Computed values

Within SCAN, NiIn5 (space group P4/mmm, #123) (remark: doubtful: it includes the strain energy of another functional's geometry) is found to have an energy relative to the Pmma structure of 84.61 meV/atom.
Within r²SCAN, a Pt3V2S8(010) slab (space group Pbam, #55) (S termination above Pt and S) is found to have an outer atoms move out from slab middle (S) of 0.03 Å.
YNiSb (space group P63mc, #186) was studied in r²SCAN, where its colour CIELAB (L*) equals 77, its colour CIELAB (a*) equals 1, its colour CIELAB (b*) equals 8 and its colour CIELAB (C*) equals 8.
Within r²SCAN, RhAg3Cu4 (space group P2/m, #10) is found to have a shortest distance from Ag to its first shell of neighbours of 2.622 Å and a longest distance from Ag to its first shell of neighbours of 2.826 Å.
HfNbIn2 (space group P4/mmm, #123) was studied in r²SCAN, where its field gradient Vzz (Hf) equals 17.9 ×10²¹ V/m², its field gradient's asymmetry (Hf) equals 0.00, its quadrupole coupling size (Hf) equals 1462 MHz, its highest NQR line (Hf) equals 313 MHz, its field gradient Vzz (Nb) equals 5.48 ×10²¹ V/m² and its field gradient's asymmetry (Nb) equals 0.00.
Within r2SCAN+U, Ba2Cu2Cm2Ti2O11 (space group P4/mmm, #123) is found to have a net moment of 0.00 μB per formula unit.
Sc8CuGa2 (space group C2/m, #12) was studied in r²SCAN (remark: metallic, and in good metals electrons carry most of the heat), where its bulk over shear modulus equals 2.11, its longitudinal sound speed equals 5.26 km/s, its transverse sound speed equals 2.84 km/s, its mean sound speed equals 3.17 km/s, its Debye temperature equals 340 K and its minimum lattice thermal conductivity equals 0.79 W/(m K).
Within rVV10, LaIr3 (space group R-3m, #166) is found to have a net magnetic moment of 0.0 μB/atom.
Within r2SCAN+rVV10 with HSE06 band edges, P42/mnm ZnF2(100) covered by Im-3m K(110) (remark: this method failed a lab check: a barrier's change between two metals on one substrate) is found to have an electron barrier of 0.370 eV and a hole barrier of 5.78 eV.
Within r²SCAN, a BaAg2S2(10-12) slab (space group P-3m1, #164) (S termination above Ag) is found to have a computed gap at face of 1.15 eV.
The neutral Au vacancy in HfAuZn4 (space group P6/mmm, #191) (36-atom supercell) was studied in r²SCAN, where its mean outward shift of the defect site's first shell of neighbours equals -0.024 Å and its largest shift of a host atom equals 0.068 Å.
ramsdellite TiO2 (space group Pnma, #62) (ε_[001] = +2.4%, uniaxial) was studied in HSE06, where its computed smallest direct gap equals 4.267 eV, its energy relative to the unstrained cell equals 1.618 meV/atom and its uniaxial stress, positive in tension equals 1.876 GPa. When unstrained TiO2 (anatase, I41/amd) is measured, the smallest direct gap is 3.98 eV (experiment quoted from earlier work).